2H-WS2 (P63/mmc), holes / HSE06+SOC / highest power factor over relaxation time (900 K): 27 ×10¹⁰ W/(m K² s)
Na2SnF6 (P42/mnm), at 300 K / r2SCAN meta-GGA / median free path (heat carriers): 11 nm / median speed (heat carriers): 2.0 km/s / median lifetime (heat carriers): 6.2 ps
LiTl₂SbS₄ (I4̄, No. 82) / HSE06 hybrid DFT / calculated least direct gap: 2.68 eV / calculated band gap with spin-orbit coupling: 2.38 eV / calculated least direct gap with spin-orbit coupling: 2.63 eV
Tl₂AcPuS₄ (P2/m, No. 10) / r²SCAN+rVV10 / energy above hull: 37 meV/atom / cohesive energy: 4.67 eV/atom / density: 7.24 g/cm³ / formation energy with spin-orbit coupling: -1.554 eV/atom
sodium iodide (P6₃/mmc, No. 194) / r²SCAN, of the electrons alone, at long wavelengths / birefringence: 0.059 / refractive index: 1.631; vs measured: NaI (phase not stated): refractive index = 1.7745 (at 589 nm, cubic)
Ba₂NiH₄ (C2/c, No. 15) / r²SCAN+SOC / r2SCAN gap with the coupling: 0.70 eV
Cd2SnS3 (C2/m), C2/m order / MACE-MPA-0 (machine-learned potential) / transverse speed of sound in a polycrystal: 1.954 km/s / elastic Debye temperature: 232.2 K
GdAg₂Zn (C2/c, No. 15) / HSE06 hybrid DFT (remark: doubtful: it includes the strain energy of another functional's geometry) / formation energy: -0.22 eV per atom
Ag₂HgSiS₄ (Pmn2₁, No. 31) / HSE06+SOC / undoped Seebeck coefficient with scattering by density of states (900 K): -924 μV/K
O3-type sodium chromium disulfide (R3̄m, No. 166) / r2SCAN meta-GGA / volume: 17.9 Å³ per atom; vs measured: volume = 17.67 Å³/atom (4 K, diffraction)
TlFeTe2 (P21/c) / r²SCAN+rVV10 / largest atomic moment: 3.32 μB / magnetisation: 0.00 T / lead of parallel spins over the best other order: -249 meV per magnetic atom
Sr₂MnHfO₆ (C2/m, No. 12), for T = 300 K / r²SCAN+U / lattice thermal conductivity: 4.6 W/(m K) / isotopically pure lattice thermal conductivity: 4.6 W/(m K) / lattice thermal conductivity in 100 nm grains: 4.0 W/(m K) / lattice thermal diffusivity: 1.7 mm²/s / isochoric heat capacity: 2.69 MJ/(m³ K) / heat capacity weighted anharmonic linewidth percent of frequency: 2.4
K₃TlCl₆ (P2₁/c, No. 14) / r²SCAN+rVV10 / calculated least direct gap: 3.15 eV / calculated band gap with spin-orbit coupling: 3.09 eV
Nb₂RuAu (P4/mmm, No. 123) / r2SCAN meta-GGA / volume: 16.6 Å³ per atom
Tl₂Mn₃O₈ (C2/m, No. 12) / r²SCAN+U / states at Fermi level with spin-orbit coupling: 0.09 per eV per atom
BaNbVO₆ (P3, No. 143) / r2SCAN meta-GGA / highest polar longitudinal frequency: 836 cm-1
Cd(0001) coating on rock salt-structured MgO(001) / r²SCAN+rVV10 with HSE06 band edges / electron barrier: 3.59 eV
K2C4O2S2·2H2O (P21/c) / r²SCAN and r²SCAN+rVV10 / static dielectric constant: 5.8
Mg₆Pd₃Sn (C2/c, No. 15) / r2SCAN meta-GGA / density: 5.17 g/cm³ / energy above competing phases: 14 meV/atom / cohesive energy: 3.09 eV/atom / states at Fermi level: 0.34 per eV per atom
Li₂S(110)/AlInP₂(112) [zincblende (110)] / r²SCAN+rVV10 / work of separation: 1.35 J/m² / shortest distance across: 2.37 Å / interface dipole: -1.34 eV
BaAu2GeTe2Se2 (C2) / r²SCAN+rVV10 shifted to the HSE06 gap / calculated onset above band gap: 0.02 eV / onset of direct absorption at 10 per μm: 1.89 eV / direct absorption at 589 nm: 16 per μm / efficiency of an ideal solar cell 0.5 μm thick by direct absorption: 24.1 %
EuRh₂ (Fd3̄m, No. 227) / r2SCAN meta-GGA / unscreened plasma energy of free electrons: 4.24 eV / lowest plasmon: 10.00 eV / plasmonic quality −ε1/ε2 at 633 nm: 0.54 / sunlight absorbed by an opaque piece: 34 % / daylight through a 10 nm film: 21 % / mean interband ε2 from 800 to 2500 nm: 49
Ti₂Cu₃ (I4/mmm, No. 139), -0.5% biaxial strain parallel to (001) / r2SCAN meta-GGA / density of states within about 0.2 eV of the Fermi level: 0.537 states/eV per atom / spin polarisation near the Fermi level: -19.11 % / largest spin moment on one atom: 0.523 μB
Ba₂LaSbO₆ (R3̄, No. 148) / DFT-LDA / formation energy: -3.03 eV per atom